DFT results

When Te₂Ti₃ in I4/mmm is calculated with LDA, the volume is 20.8 Å3/atom.
Experiment gives O4SiZr (I41/amd) a volume of 10.88 Å³/atom (diffraction). We ran SevenNet-0 (machine-learned potential) on zircon-type O₄SiZr and found that its volume is 11.3 Å3/atom.